Computed values

Y2Ru in P-62m, no. 189 | r2SCAN | yttrium 4d occupation number per atom 2.0 | normalized first moment of the occupied Y 4d projected density of states about E_F -1.92 eV | ruthenium 4d occupation number per atom 7.6 | normalized first moment of the occupied Ru 4d projected density of states about E_F -1.81 eV
Si0.25Ge0.75/germanium heterojunction grown on Si0.34375Ge0.65625(001) | HSE06 + spin-orbit coupling | CBM of Ge relative to Si0.25Ge0.75 0.030 eV | VBM of Si0.25Ge0.75 relative to Ge -0.255 eV | calculated band gap of Si0.25Ge0.75 0.922 eV | calculated band gap of Ge 0.697 eV
Ca4YZn5 in P4/mmm, no. 123 | r2SCAN | shear modulus 26.2 GPa | modulus of elasticity 64.7 GPa | transverse contraction ratio 0.24 | density 3.98 g/cc | bulk modulus −V(∂P/∂V) 40.8 GPa | universal anisotropy index A^U 0.85
romarchite (SnO), (103) face, terminated by Sn over O | r²SCAN+rVV10 | surface energy per unit area 0.45 J/m^2
SnP2O7 in P21/c, no. 14, T/K = 300 | r2SCAN | phononic part of the thermal conductivity 2.4 W/m-K | κ_lat without phonon-isotope scattering 2.4 W/m-K | κ_ph with boundary scattering for 100 nm grains 2.0 W/m-K | lattice thermal diffusivity α_L 1.2 mm²/s | C_V 1.91 MJ/(m³ K) | anharmonic linewidth/frequency (heat-capacity-weighted, %) 2.6
Mn3Fe13 in Amm2, no. 38 | r2SCAN | ΔE_f 0.08 eV atom⁻¹
rutile ZnF2 in P42/mnm, no. 136 | revPBE | volume 12.7 Å³/atom; vs measured: volume = 11.56 Å³/atom (diffraction)
MgCoRhGe in F-43m | r2SCAN | shear modulus 70.7 GPa | modulus of elasticity 183 GPa | transverse contraction ratio 0.29 | density 8.09 g/cc | bulk modulus −V(∂P/∂V) 148 GPa | universal anisotropy index A^U 0.28
Cs2LaBiTe4 in P2/m, no. 10 | HSE06 | calculated E_g^dir 2.072 eV
Ti2TaSi6 in C222, no. 21 | r2SCAN | shear modulus 144 GPa | modulus of elasticity 336 GPa | transverse contraction ratio 0.16 | density 5.82 g/cc | bulk modulus −V(∂P/∂V) 166 GPa | universal anisotropy index A^U 0.16
VFe2Ir in P4/mmm | r2SCAN | V_zz at the V nucleus 1.19 ×10²¹ V/m² | EFG asymmetry parameter η at the V site 0.00 | magnitude of the V quadrupole coupling constant 1.50 MHz | highest NQR transition frequency for V 0.322 MHz | V_zz at the Fe nucleus 0.72 ×10²¹ V/m²
In3Ga3S2Te4 in Cm, no. 8, free-standing 2D crystal, 2 monolayers | PET-MAD-S 1.6+D3(BJ) (machine-learned potential) | cleaving energy 0.26 J/m^2